Computed values

crystal, space group, case, measured, functional, remark, result
ScPS4, "P-1, #2", evaluated at temperature T = 600 K, -, r²SCAN+rVV10, -, third-order force as a percentage of the second-order force for classical thermal displacements 23; four-phonon percentage of the total scattering rate of heat-carrying phonons 12; percentage of κ_lat carried by phonon coherences 14
Mg2NbN3, C2/c, -, -, r²SCAN shifted to the HSE06 gap, -, RI (long-wavelength limit) 2.45; optical dielectric constant 5.99; refractive index at 589 nm 2.60; Δn(λ → ∞) 0.210; Δn(589 nm) 0.284; threshold energy for direct absorption of 1 per micrometer 3.03 eV
C5As4, "R3c, #161", -, -, HSE06+D3(BJ), -, computed electronic band gap 2.7 eV
SrPS4, "P-1, #2", hole carriers, -, HSE06 + spin-orbit coupling, -, 600 K Seebeck coefficient when doped to 1e+18 carriers per cubic centimeter 594 uV/K; 600 K Seebeck coefficient when doped to 1e+19 carriers per cubic centimeter 397 uV/K; 600 K Seebeck coefficient when doped to 1e+20 carriers per cubic centimeter 212 uV/K; 600 K Seebeck coefficient when doped to 1e+21 carriers per cubic centimeter 73 uV/K
TiCo6Si6, P6/mmm, -, -, r2SCAN, -, cell parameter a 4.813 Å; lattice parameter c 7.412 Å; calculated density 6.365 g/cm³; average nearest-neighbour interatomic distance 2.339 Å; shortest interatomic distance 2.310 Å
CaTi2F10, "C2, #5", -, -, r2SCAN, -, hole mass 12° off the bc-plane normal 9.7 m₀; hole effective mass along [010] 11 m₀
ordered In0.75Ga0.25, "Pmmn, #59", -, -, r2SCAN, -, energy width ΔE of the hyperbolic window 0.00 eV; avg. Im ε_inter for λ from 800 to 2500 nm 88
C-type Lu2O3, -, -, "shear modulus = 69.31 GPa (Mn2O3 type, polycrystal, 293 K, 96% dense, resonance), Young's modulus = 180 GPa (cubic), Poisson's ratio = 0.287 (polycrystal, 95.7% dense, 293 K, sonic resonance)", r²SCAN+D3, -, modulus of elasticity in shear (isotropic) 75.0 GPa; E_iso 196 GPa; effective isotropic Poisson ratio 0.304; elastic modulus C11 251 GPa; elastic modulus C12 124 GPa; elastic modulus C13 124 GPa
ZnSnP2, P-4m2, electrons, -, HSE06 + spin-orbit coupling, -, maximum power factor per unit relaxation time (PF/τ) at 300 K 5.2 ×10¹⁰ W/(m K² s); maximum power factor per unit relaxation time (PF/τ) at 600 K 21 ×10¹⁰ W/(m K² s); maximum power factor per unit relaxation time (PF/τ) at 900 K 50 ×10¹⁰ W/(m K² s)
Li3Y3HfSe8, "R-3m, #166", -, -, r2SCAN, -, energy above hull (E_hull) 3 meV per atom; cohesive energy of the solid 4.79 eV/atom; calculated density 5.02 g/cm³; ΔHf (incl. SOC) -1.876 eV/atom
Ba2BiSb2, "P4/mbm, #127", -, "Ba2BiSb2 (Immm): volume = 36.55 Å³/atom (293 K, diffraction)", r²SCAN+rVV10, -, volume 36 Å3/atom
ordered Sr0.5Ca1.5Zn, "P4mm, #99", -, -, r2SCAN, -, enthalpy of formation -0.2 eV/atom
PrAuPb, P63mc, -, -, optPBE-vdW, -, volume 27 Å3/atom
KCa2TcN4, Pmn21, -, -, r2SCAN, -, volume 17 Å3/atom
C12H6Cl4, "C2/c, #15", -, -, r²SCAN+rVV10, -, energy above hull (E_hull) 207 meV per atom; cohesive energy of the solid 5.13 eV/atom; calculated density 1.74 g/cm³
Pu2SeF4, R-3m, -, -, r²SCAN+U, -, largest spin magnetic moment in an atom-centered sphere 4.47 μB
Ag4HgI6, Cc, -, -, HSE06, -, computed lowest direct bandgap 1.81 eV
monoclinic BiO2(11-1) covered by tetragonal In(110), -, -, -, r²SCAN+rVV10, -, shortest film–substrate distance 2.10 Å; interfacial dipole energy -0.64 eV
Ir2TiGe, I4/mmm, -, -, r2SCAN, -, imaginary part of the dielectric constant due to interband transitions at 3 eV 30; imaginary part of the dielectric constant due to interband transitions at 5 eV 10
ThAu2Ge2, I4/mmm, "(001) surface, ending in half a plane of Au over Ge", -, r2SCAN, -, outward displacement of the outermost Au atoms relative to the slab centre -0.72 Å
Cu3Sb, "Fm-3m, #225", -, -, "r²SCAN, from the Fermi surface", -, average plasma frequency ωp 4.79 eV
LiCrV(P2O7)2, "P1, #1", -, -, r²SCAN+U, -, density of states effective mass for electrons 6.5 m₀; effective density of states for electrons at T = 300 K 4.2e+20 cm⁻³; energy of the next same-spin conduction band above the lowest conduction band 0.14 eV; opposite-spin CB edge relative to the overall CB minimum 0.88 eV; effective mass of a hole (m*h) 6.9 m₀; effective hole mass for density of states calculations 6.8 m₀
ordered BaAgAs0.5P0.5, "P-6m2, #187", -, -, r²SCAN + spin-orbit coupling, "The undoped crystal's own electrons and holes change the coefficient by 10 μV/K or more up to 10¹⁸ per cm³ at 600 K and up to 10¹⁹ at 900 K, and the second set's often at heavier doping and lower temperature too. Those values hang on the gap, and on giving electrons and holes the same relaxation time. r2SCAN usually makes a gap too narrow. HSE06 gives these bands a gap of 0.74 eV", Seebeck coefficient S of the undoped material at 300 K 332 uV/K; Seebeck coefficient S of the undoped material at 600 K 161 uV/K; Seebeck coefficient S of the undoped material at 900 K 108 uV/K
Na4Ho3TmSe8, "R-3m, #166", -, -, r²SCAN+rVV10 shifted to the HSE06 gap, -, ordinary refractive index at 589 nm 2.58; refractive index n in the crystallographic c direction at λ = 589 nm 2.40
MgScGaO4, "Imma, #74", evaluated at temperature T = 600 K, -, r2SCAN, -, a-axis κph within one 100 nm crystallite 7.3 W/m-K; b-axis κph within one 100 nm crystallite 8.0 W/m-K; c-axis κph within one 100 nm crystallite 6.9 W/m-K
C30H32N6O2, P-1, -, -, HSE06, -, computed lowest direct bandgap 3.90 eV; computed band gap including spin-orbit coupling 3.83 eV
ThPSe, P4/nmm, -, -, HSE06, -, computed band gap including spin-orbit coupling 0.00 eV
Dy2Pd2Pb, "P4/mbm, #127", -, -, r2SCAN, -, Bader volume averaged over Dy sites 16.7 Å3; Bader volume averaged over Pd sites 23.6 Å3; Bader volume averaged over Pb sites 30.0 Å3
TiO, "P-6m2, #187", -, -, r²SCAN+U, -, computed electronic band gap 0.0 eV
NaEuS2, "R-3m, #166", -, -, r2SCAN, -, EFG Vzz (Na) -0.05 ×10²¹ V/m²; asymmetry parameter η of the Na EFG tensor 0.00; abs(CQ) for Na 0.130 MHz; max. NQR freq. (Na) 0.065 MHz; EFG Vzz (S) 1.35 ×10²¹ V/m²; asymmetry parameter η of the S EFG tensor 0.00
tetragonal Cu2ZnSnSe4(100) covered by cubic Al(100), -, -, -, r²SCAN+rVV10, -, shortest film–substrate distance 2.44 Å; interfacial dipole energy -0.288 eV
VNi7, "Fm-3m, #225", +3% biaxial strain parallel to (001), -, PBEsol, -, net magnetization 0.2 μB/atom